crystal  space group  method  estimated lowest 4f→5d absorption energy of Ce³⁺ [eV]
LaSI  Pbca, No. 61  PBEsol ΔSCF, scaled to measurement  3.27
KAcO2  R-3m  PBEsol ΔSCF, scaled to measurement  2.73
olivine-type NaLuSiO4  -  PBEsol ΔSCF, scaled to measurement  3.51